First-principles data

ZnIBr3 [Fddd] by r2SCAN+rVV10 → total magnetic moment per atom 0.00 Bohr magnetons per atom
filled skutterudite BaIr4As12 by r2SCAN → total magnetic moment per atom 0.00 Bohr magnetons per atom
sodium bis(oxalate)borate [I-42m] by r2SCAN → total magnetic moment per atom 0.00 Bohr magnetons per atom
Mg2FeNi5B2 [P4/mbm] by r2SCAN → total magnetic moment per atom 0.41 Bohr magnetons per atom
yttrium monobromide [P21/m] by r2SCAN+D4 → total magnetic moment per atom 0.00 Bohr magnetons per atom
CsSc(CO3)2 [R-3m] by r2SCAN → total magnetic moment per atom 0.00 Bohr magnetons per atom
BiGeTaO6 [P-421m] by r2SCAN+rVV10 → total magnetic moment per atom 0.00 Bohr magnetons per atom
lithium borofluoride [P21] by r2SCAN → total magnetic moment per atom 0.00 Bohr magnetons per atom
Sr2YTaO6 [R-3] by r2SCAN → total magnetic moment per atom 0.00 Bohr magnetons per atom
In3Ta5O17 [P-1] by r2SCAN → total magnetic moment per atom 0.00 Bohr magnetons per atom
TaVAl6 [Cmmm] by r2SCAN → total magnetic moment per atom 0.00 Bohr magnetons per atom
RhPtBe2 [P4/mmm] by r2SCAN → total magnetic moment per atom 0.00 Bohr magnetons per atom
sodium nitrite [Imm2] by r2SCAN → total magnetic moment per atom 0.00 Bohr magnetons per atom
Zn(HCO2)2 [Imm2] by r2SCAN → total magnetic moment per atom 0.00 Bohr magnetons per atom
LaNiSb3 [I4mm] by r2SCAN → total magnetic moment per atom 0.00 Bohr magnetons per atom
BiInSe3 [Cmc21] by r2SCAN+rVV10 → total magnetic moment per atom 0.00 Bohr magnetons per atom
Cu2Mn3Te4 [P-42m] by r2SCAN+rVV10 → total magnetic moment per atom 0.00 Bohr magnetons per atom
boron fluoride oxide [Amm2] by r2SCAN+rVV10 → total magnetic moment per atom 0.00 Bohr magnetons per atom
CsZnH3 [Immm] by r2SCAN+rVV10 → total magnetic moment per atom 0.00 Bohr magnetons per atom
Ca2Hf3Ta2O13 [P1] by r2SCAN → total magnetic moment per atom 0.00 Bohr magnetons per atom
NaGeH(OH) [R-3m] by r2SCAN+rVV10 → total magnetic moment per atom 0.00 Bohr magnetons per atom
C-type lutetium disilicate by HSE06 → total magnetic moment per atom 0.00 Bohr magnetons per atom
Nb3SiB5 [P-62m] by r2SCAN → total magnetic moment per atom 0.00 Bohr magnetons per atom
monoclinic iron monogermanide by r2SCAN → total magnetic moment per atom 1.14 Bohr magnetons per atom; vs expt.: FeGe (cubic B20, P213): saturation moment per atom = 0.5 μB
Ra3PbO [Pm-3m] by r2SCAN → total magnetic moment per atom 0.00 Bohr magnetons per atom
dinickel silicide [I4/mmm], at the lattice parameters of Pt2Si by PBE → total magnetic moment per atom 0.00 Bohr magnetons per atom
ErSc3O6 [Ibca] by r2SCAN (remark: 4f moments left out) → total magnetic moment per atom 0.00 Bohr magnetons per atom
PbSb2S4 [R-3m] by r2SCAN → total magnetic moment per atom 0.00 Bohr magnetons per atom
Lu2TaO5(OH) [Pc] by HSE06 → total magnetic moment per atom 0.00 Bohr magnetons per atom
ZrFe4P2 [P42/mnm] by r2SCAN → total magnetic moment per atom 1.34 Bohr magnetons per atom
cubic Laves phase ThRu2 by r2SCAN+rVV10 (remark: the magnetic order is undecided) → total magnetic moment per atom 0.12 Bohr magnetons per atom
KLi2CuS2 [I4mm] by r2SCAN+rVV10 → total magnetic moment per atom 0.00 Bohr magnetons per atom